Computed values

| Formula | Symmetry | Case | Theory | Remark | Result | experiment |
|---|---|---|---|---|---|---|
| YSi3N5 | P212121 | missing Y atom (VY) | HSE06 | - | (2−/3−) thermodynamic transition level above the valence band edge 1.74 eV; (2−/3−) thermodynamic transition level below the conduction band edge 3.41 eV | - |
| AgMn2InTe4 | I-42m | - | r2SCAN+rVV10 and PBEsol+U | - | maximum e33 over all directions 0.06 C/m²; longitudinal piezoelectric d constant maximised over direction 1.8 pC/N; maximum shear piezoelectric coefficient d 3.8 pC/N; hydrostatic charge coefficient dh (absolute value) 0.0 pC/N; maximum g33 over all directions 19.0 mV m/N; largest squared electromechanical coupling coefficient for thickness vibration 0.1 % | - |
| CaCu2Si(10-10) slab | R-3m | t_film = 3.5 Å | LDA | doubtful: it includes the strain energy of another functional's geometry | specific surface energy 1.48 J m⁻² | - |
| Rh2PtNiAl4 | R-3m | shear strain of +4.5% between the [1-100] and [0001] directions | LDA | - | calculated VBM–CBM gap 0.00 eV | - |
| Ba3Te2O9 | P63/mmc | - | r2SCAN | - | Ba-projected mean phonon frequency 94 cm^-1; Te-projected mean phonon frequency 247 cm^-1; O-projected mean phonon frequency 415 cm^-1 | - |
| CsCeCuS3 | Cmcm | p-type carriers | r2SCAN + SOC | The undoped crystal's own electrons and holes change the coefficient by 10 μV/K or more up to 10¹⁸ per cm³ at 600 K and up to 10¹⁹ at 900 K, and the second set's often at heavier doping and lower temperature too. Those values hang on the gap, and on giving electrons and holes the same relaxation time. r2SCAN usually makes a gap too narrow | peak thermoelectric power factor per relaxation time at 300 K 7.1 ×10¹⁰ W/(m K² s); peak thermoelectric power factor per relaxation time at 600 K 17 ×10¹⁰ W/(m K² s); peak thermoelectric power factor per relaxation time at 900 K 22 ×10¹⁰ W/(m K² s) | - |
| Cu2ZnSnSe4 | I-42m | - | HSE06+D3 | - | heat of formation -0.48 eV/atom | Cu2ZnSnSe4 (I-4): formation enthalpy = -392 kJ/mol (calorimetry of direct synthesis from the elements) |
| Sr3SF3 | R-3 | - | r2SCAN | - | mean Sr on-site force constant 96 N/m; mean S on-site force constant 89 N/m; mean F on-site force constant 59 N/m | - |
| MgTaNiIr | F-43m | - | r2SCAN | - | atomization energy per atom with SOC 5.49 eV/atom | - |
| Na2SnGeSe4 | Pmn21 | - | r2SCAN+rVV10 | - | Vzz at the Na nucleus -0.53 ×10²¹ V/m²; electric field gradient asymmetry η at the sodium nucleus 0.55; Na quadrupolar coupling magnitude 1.34 MHz; highest-frequency Na NQR line 0.702 MHz; Vzz at the Sn nucleus -17.5 ×10²¹ V/m²; electric field gradient asymmetry η at the tin nucleus 0.43 | - |
| IrPd5 | Cmmm | - | r2SCAN | - | volume magnetization μ0M 0.18 T; spin polarization at EF -5 % | - |
| orthorhombic LaScO3 | - | Mg incorporated on the Sc sublattice (MgSc) | r2SCAN with HSE06 band edges | - | luminescence band width at 300 K for capture of an electron by the defect with charge 0 0.62 eV | - |
| HfZrO4 | Pc | pair made of La incorporated on the Hf sublattice and La incorporated on the Hf sublattice (LaHf–LaHf), ordered alloy structure | HSE06 | the host may rearrange around La_Hf–La_Hf(0); La_Hf–La_Hf(-2) can rearrange into a lower defect; La_Hf–La_Hf can rearrange into a lower defect | (0/2−) thermodynamic transition level above the valence band edge 1.13 eV; (0/2−) thermodynamic transition level below the conduction band edge 4.46 eV | - |
| spinel AgIn5S8 | - | - | r2SCAN | - | 1D u_rms(Ag) at 0 K 0.049 Å; 1D u_rms(In) at 0 K 0.042 Å; 1D u_rms(S) at 0 K 0.052 Å | - |
| B2 RhMn | - | - | r2SCAN | - | atomic volume 13.8 Å3/atom | volume = 14.20 Å³/atom (diffraction) |
| Sr2PaNpS6 | P21/c | - | r2SCAN+rVV10 | - | atomic volume 26.5 Å3/atom | - |
| Ag2O(110) slab | Ibam | - | r2SCAN | - | specific surface energy 0.56 J m⁻² | - |
| Pb4O2SBr2 | C2/m | - | HSE06 | - | calculated Eg^dir 2.44 eV; calculated Eg (with SOC) 2.16 eV; calculated spin-orbit-corrected direct band-gap energy 2.18 eV | - |
| Ca2Au12Zn5 | R-3m | - | r2SCAN | - | mean Ca Bader volume 14.5 Å³; mean Au Bader volume 21.5 Å³; mean Zn Bader volume 12.7 Å³ | - |
| NdMnGe | P4/nmm | - | r2SCAN | - | CIELAB lightness L* 75; a* value 1; b* value 4; CIELAB chroma 4 | - |
| amorphous Al49Si34La17 oxynitride with 8% N | - | - | r2SCAN+rVV10 | a learned potential made the glass | harmonic cV at 100 K 0.207 J g⁻¹ K⁻¹; harmonic cV at 150 K 0.330 J g⁻¹ K⁻¹; harmonic cV at 200 K 0.434 J g⁻¹ K⁻¹; harmonic cV at 250 K 0.520 J g⁻¹ K⁻¹; harmonic cV at 300 K 0.589 J g⁻¹ K⁻¹; harmonic cV at 400 K 0.687 J g⁻¹ K⁻¹ | - |
| Zr3Pd4Bi2Sb2 | I-42m | - | r2SCAN + SOC | The undoped crystal's own electrons and holes change the coefficient by 10 μV/K or more up to 10¹⁸ per cm³ at 600 K and up to 10¹⁹ at 900 K, and the second set's often at heavier doping and lower temperature too. Those values, of which some even have their sign reversed, hang on the gap, and on giving electrons and holes the same relaxation time. HSE06 gives these bands a gap of 0.58 eV | a-axis electrical conductivity per relaxation time σ/τ of the undoped material at 300 K 0.00026 ×10¹⁸ per Ω m s; a-axis electrical conductivity per relaxation time σ/τ of the undoped material at 600 K 0.066 ×10¹⁸ per Ω m s; a-axis electrical conductivity per relaxation time σ/τ of the undoped material at 900 K 0.54 ×10¹⁸ per Ω m s; conductivity-to-relaxation-time ratio (undoped, c direction, 300 K) 5.1e-05 ×10¹⁸ per Ω m s; conductivity-to-relaxation-time ratio (undoped, c direction, 600 K) 0.022 ×10¹⁸ per Ω m s; conductivity-to-relaxation-time ratio (undoped, c direction, 900 K) 0.29 ×10¹⁸ per Ω m s | - |
| LiScPtSi | F-43m | - | r2SCAN | - | heat of formation -0.98 eV/atom | - |
| La2PtCuGe4 | Amm2 | - | r2SCAN | - | mean Bader charge on lanthanum atoms 1.56 e; mean Bader charge on platinum atoms -1.26 e; mean Bader charge on copper atoms -0.31 e; mean Bader charge on germanium atoms -0.39 e | - |
| KNa3N4Cl2 | Cm | - | PBEsol | - | longitudinal sound velocity vl (polycrystalline) 4.334 km/s; polycrystalline transverse sound velocity 2.392 km/s; θD^el 301.3 K | - |
| ScSe2 | C2/m | temperature: 300 | r2SCAN | - | c-axis lattice thermal conductivity at 300 K from the Boltzmann transport equation with r2SCAN 5.36 W m⁻¹ K⁻¹; lattice thermal conductivity enhancement on isotopic purification at 300 K (r2SCAN) 1.5 % | - |
| Li2CdZnAs2 | R3m | - | LDA | - | minimum optical phonon frequency ω_min at the Γ point (imaginary modes negative) 55.70 cm^-1 | - |
| LiTa3O8 | P21/c | holes | r2SCAN + SOC | - | thermoelectric power at 900 K and a carrier density of 1e+18 cm⁻³ 821 μV/K; thermoelectric power at 900 K and a carrier density of 1e+19 cm⁻³ 623 μV/K; thermoelectric power at 900 K and a carrier density of 1e+20 cm⁻³ 425 μV/K; thermoelectric power at 900 K and a carrier density of 1e+21 cm⁻³ 231 μV/K | - |
| Y4Ir2AgAuC2 | I4/mmm | - | WC | doubtful: it includes the strain energy of another functional's geometry | heat of formation -0.66 eV/atom | - |
| film of Sc on 4H-SiC(0001) | - | - | r2SCAN with HSE06 band edges | this method failed its lab check | n-type Schottky barrier height 1.84 eV; p-type Schottky barrier height 1.30 eV | - |
| Sc2C3N6 | R-3c | external pressure of 10 GPa | PBEsol | - | hole effective mass (harmonic mean over directions) 0.936 mₑ | - |
| WMoO4 | P-1 | - | r2SCAN | - | total magnetic moment per atom 0.00 Bohr magnetons per atom | - |